Computed values

formula	space group	system	lab value	functional	result
LiPdAl₂	Fm3̄m, #225	-	volume = 13.81 Å³/atom (diffraction)	optB88-vdW	volume 14.6 Å^3/atom
RbCuCdI6	P2	-	-	HSE06	calculated E_g (direct) 1.78 eV
Hf4TiN5	R-3m	-	-	r²SCAN+rVV10, from the optical spectrum	Drude plasma frequency 7.54 eV
BaSnO₂	P4/nmm, #129	-	-	HSE06@PBE	calculated direct band gap 3.216 eV
La₄N₂Se₃	C2/c, #15	-	-	PBE	volume 25.7 Å^3/atom
Sr3Ga3SiGe2H3	R3	-	-	PBE	E_form -0.45 eV atom⁻¹
zinc-blende BP	F-43m	-	volume = 11.77 Å³/atom (diffraction)	WC	volume 11.8 Å^3/atom
La₂InBi₄	P4̄m2, #115	-	-	r²SCAN+rVV10	magnetic moment 0.00 μ_B/atom
TlNbS₃	Pnma, #62	-	-	r²SCAN+rVV10	magnetic moment 0.00 μ_B/atom
α-LiAlO₂	R3̄m, #166	(112̄0) surface plane, 14.0 Å film	-	AM05	VBM depth below vacuum 5.73 eV
Li₈ZrO₆	R3̄, #148	-	-	a calculation of effective masses (r²SCAN on HSE06's structure, without spin-orbit coupling)	effective hole mass m_h* along the direction of smallest mass 1.97 mₑ; hole effective mass in the heaviest direction 4.25 mₑ; energy separation to the next band at the valence band maximum 0.05 eV; smallest splitting between the lowest and next conduction bands near the conduction band minimum 0.07 eV; closest approach in energy of the top valence band to the next lower band around the VBM 0.00 eV
Sc₄NiSb₄	Immm, #71	-	-	r2SCAN	mass per unit volume 5.72 g/cc; energy relative to competing phases 48 meV atom⁻¹; cohesive energy (E_coh) 4.47 eV atom⁻¹; DOS(E_F) 0.14 per eV per atom
WMo₃SSe₇	Cm, #8	free-standing 2D crystal, 1 layer	-	r²SCAN+D3(BJ)	cleaving energy 0.44 J/m^2
Li7DyS5	P3m1	-	-	r2SCAN	volume 17.6 Å^3/atom
matlockite-type BiOI	-	-	density = 7.92 g/cm³	r²SCAN+rVV10	mass per unit volume 7.94 g/cc; energy relative to competing phases -45 meV atom⁻¹; cohesive energy (E_coh) 3.38 eV atom⁻¹
CoCl₂·2H₂O	C2/m, #12	-	ordered moment = 3.3 μB (for Co), saturation moment per atom = 0.3333 μB (in a saturating field, 4 K, magnetization)	r²SCAN+U+rVV10	maximum local magnetic moment 2.58 μB; magnetization 0.00 T; min(E_non-FM) − E_FM -2 meV per magnetic atom